Simulation summary

| formula | symmetry | lab value | method | mean atomic volume [A^3/atom] |
|---|---|---|---|---|
| wurtzite zinc telluride | - | volume 27.59 Å³/atom (diffraction) | DFT (LDA) | 27 |
| Pt5CuSi | P4/mmm | - | DFT-r2SCAN | 15 |